formula & symmetry & case & functional & remark & incompressibility [GPa] & experiment \\
\hline
KYSe$_2$ & Fd$\bar{3}$m, No. 227 & - & r2SCAN & - & 44 & - \\
GdScB4C4 & P4/m & - & r2SCAN & - & 184 & - \\
B2 TiRu & Pm-3m & - & PBEsol & - & 234 & - \\
fcc rhenium & - & - & LDA & - & 409 & Re (hcp, P63/mmc): bulk modulus = 358.7 GPa (ultrasonic) \\
diruthenium phosphide & Fm$\bar{3}$m, No. 225 & - & PBE & - & 248 & - \\
Cs$_3$Ag$_3$P$_2$ & R$\bar{3}$m, No. 166 & - & r²SCAN+rVV10 & - & 26 & - \\
TiTaCu$_2$ & P$\bar{6}$m2, No. 187 & - & PBEsol & - & 151 & - \\
rock-salt zinc oxide & Fm$\bar{3}$m, No. 225 & - & r2SCAN & - & 193 & bulk modulus = 202.5 GPa (powder, 300 K, high-pressure X-ray diffraction) \\
ZrPtGa & Pnma, No. 62 & - & PBE & - & 153 & - \\
SnOS & P2$_1$3, No. 198 & - & PBEsol & - & 108 & - \\
HfFeInAl$_4$ & P4/mmm, No. 123 & - & r2SCAN & - & 104 & - \\
Ru$_3$As$_2$P$_4$ & Pnnm, No. 58 & - & r2SCAN & - & 186 & - \\
MnPd3O8 & R-3m & - & r2SCAN & - & 96 & - \\
ordered Cd$_{0.25}$Hg$_{0.75}$S & Cm, No. 8 & - & PET-OMAD-S (machine-learned potential) & - & 59 & - \\
VPt3 & Pm-3m & - & PBE & - & 240 & - \\
SrAcTi$_2$O$_6$ & Fm$\bar{3}$m, No. 225 & - & r²SCAN+U & - & 188 & - \\
Rb$_5$Nb$_4$VO$_{15}$ & P1, No. 1 & - & r²SCAN+rVV10 & - & 52 & - \\
alpha-cristobalite silica & - & - & MACE-MPA-0 (machine-learned potential) & - & 17 & bulk modulus = 16.4 GPa (Hill average of Brillouin-scattering elastic constants) \\
Li$_4$PdN$_2$ & Immm, No. 71 & - & r2SCAN & - & 51 & - \\
Li$_2$FeN$_2$ & Ibam, No. 72 & - & r2SCAN & - & 84 & - \\
GdCu$_3$ & Cmcm, No. 63 & - & PBE & - & 89 & - \\
Tl$_2$CdCl$_4$ & I4/mmm, No. 139 & - & vdW-DF2 & - & 23 & - \\
PtS & P42/mmc & - & PBEsol & - & 149 & - \\
omega-phase titanium & - & under an applied pressure of 12 GPa & PET-OMAD-S (machine-learned potential) & - & 143 & Ti (P6/mmm) at ambient pressure: bulk modulus = 111 GPa (polycrystal, resonant ultrasound) \\
TiCu$_4$Zn & F$\bar{4}$3m, No. 216 & - & r2SCAN & - & 151 & - \\
ScRuPdAl & F$\bar{4}$3m, No. 216 & - & r2SCAN & - & 167 & - \\
GdCo4B4 & P42/n & - & r2SCAN & - & 225 & - \\
Ru2ZrSi & Fm-3m & - & r²SCAN+rVV10 & - & 242 & - \\
MnCoB & P4/mbm & no spin & r2SCAN & - & 330 & - \\
strontium metavanadate & C2/m, No. 12 & - & r2SCAN & - & 27 & - \\
NbTiMo & I4mm, No. 107 & - & SevenNet-l3i5 (machine-learned potential) & doubtful: the cell is unstable against strain in DFT & 167 & - \\
CaCo$_4$B$_4$ & P4$_2$/n, No. 86 & - & r2SCAN & - & 209 & - \\